Calculated properties

compound	space group	theory	Mn²⁺ emission energy [eV]
Cs3Mg2F7	I4/mmm	a hybrid's calculation of manganese's light (HSE06 ΔSCF on r²SCAN+U's structure, scaled to measurement)	2.231
BaMgF4	Cmcm	a hybrid's calculation of manganese's light (HSE06 ΔSCF on r²SCAN+U's structure, scaled to measurement)	1.884
CdCN2	R-3m	a hybrid's calculation of manganese's light (HSE06 ΔSCF on r²SCAN+U's structure, scaled to measurement)	1.676
Na2MgGeO4	Pc	a hybrid's calculation of manganese's light (HSE06 ΔSCF on r²SCAN+U's structure, scaled to measurement)	2.352
Mg2HgS2Br2	C2/m	a hybrid's calculation of manganese's light (HSE06 ΔSCF on r²SCAN+U's structure, scaled to measurement)	1.7